Q: What volume of the unit cell has been measured for CeZn2 (Imma, 12 atoms per cell, diffraction)?
A: 263.1 Å³.

Q: What volume of the unit cell has been measured for CuAgS (Cmc21, Z = 4, 298 K, diffraction)?
A: 214 Å³.

Q: What volume of the unit cell has been measured for Mo6Se8 (R-3, hexagonal axes, Z = 3)?
A: 883.6 Å³.

Task: give the experimental result for HfTe2 (octahedral, P-3m1, 3 atoms per cell, metal-rich sample).
Answer: volume of the unit cell 89.82 Å³

Task: give the experimental result for C12H14N4O6Zn (P-1, 37 atoms per cell, 273 K, diffraction).
Answer: volume of the unit cell 382.4 Å³

Q: What volume of the unit cell has been measured for BaCu8As4 (I4/m, Z = 2, structure determination)?
A: 433.8 Å³.

Q: What volume of the unit cell has been measured for KBF4 (Pnma, 24 atoms per cell, diffraction)?
A: 335.2 Å³.

Q: What volume of the unit cell has been measured for Y2C3 (I-43d, 40 atoms per cell, polycrystal, powder X-ray diffraction)?
A: 556.6 Å³.

Task: give the experimental result for MgPbF6 (LiSbF6 type, R-3, hexagonal axes, 24 atoms per cell, 298 K).
Answer: volume of the unit cell 333.2 Å³

Task: give the experimental result for LiYGa4 (P-6m2, Z = 1, diffraction).
Answer: volume of the unit cell 110.9 Å³

Q: What volume of the unit cell has been measured for NaBr (Fm-3m, 8 atoms per cell, diffraction)?
A: 213.1 Å³.

Task: give the experimental result for SrPd2 (Fd-3m, 24 atoms per cell, diffraction).
Answer: volume of the unit cell 474.6 Å³

Q: What volume of the unit cell has been measured for YbSbAu (P63mc, 6 atoms per cell, diffraction)?
A: 143.9 Å³.

Task: give the experimental result for FeTiF6 (LiSbF6 type, R-3, hexagonal axes, Z = 3).
Answer: volume of the unit cell 332.1 Å³

Task: give the experimental result for BaCO3 (Pnma, 20 atoms per cell, diffraction).
Answer: volume of the unit cell 304.6 Å³

Q: What volume of the unit cell has been measured for RbB3O5 (P212121, Z = 4, diffraction)?
A: 459.1 Å³.

Task: give the experimental result for Rb2PdH4 (P42/mnm, Z = 2).
Answer: volume of the unit cell 288.4 Å³

Task: give the experimental result for C8H5Cl2NO2S4 (P-1, 44 atoms per cell, 293 K, diffraction).
Answer: volume of the unit cell 645.7 Å³

Task: give the experimental result for ZnH8C2O8 (P3221, 57 atoms per cell, 173 K, diffraction).
Answer: volume of the unit cell 577.4 Å³

Q: What volume of the unit cell has been measured for ThPb3 (L12, Pm-3m, Z = 1, 298 K, X-ray powder diffraction)?
A: 114.5 Å³.

Q: What volume of the unit cell has been measured for MgPb2WO6 (Pnma, 40 atoms per cell, diffraction)?
A: 515.3 Å³.

Q: What volume of the unit cell has been measured for KRu4O8 (I4/m, 26 atoms per cell, powder, X-ray diffraction)?
A: 304.8 Å³.

Task: give the experimental result for NiAs (NiAs type, P63/mmc, 4 atoms per cell).
Answer: volume of the unit cell 56.77 Å³

Task: give the experimental result for K5V3F14 (chiolite type, P4/mnc, 44 atoms per cell).
Answer: volume of the unit cell 687.8 Å³

Task: give the experimental result for ZrGaCu (alloy, P63/mmc, 6 atoms per cell).
Answer: volume of the unit cell 99.02 Å³

Task: give the experimental result for Nb3RhSe6 (P6322, 20 atoms per cell, single crystal, single-crystal X-ray diffraction).
Answer: volume of the unit cell 385.5 Å³

Q: What volume of the unit cell has been measured for HfH2 (I4/mmm, Z = 2, diffraction)?
A: 52.65 Å³.

Task: give the experimental result for Fe (bcc, Im-3m, 2 atoms per cell, bulk).
Answer: volume of the unit cell 23.55 Å³

Task: give the experimental result for LiMn2O4 (Fd-3m, Z = 8, powder X-ray diffraction).
Answer: volume of the unit cell 560.7 Å³

Q: What volume of the unit cell has been measured for LaCuSeO (P4/nmm, 8 atoms per cell)?
A: 145.6 Å³.

Task: give the experimental result for C5H5OS (P21, 48 atoms per cell, 293 K, diffraction).
Answer: volume of the unit cell 516.8 Å³

Task: give the experimental result for LaSn3 (Pm-3m, 4 atoms per cell, diffraction).
Answer: volume of the unit cell 109.4 Å³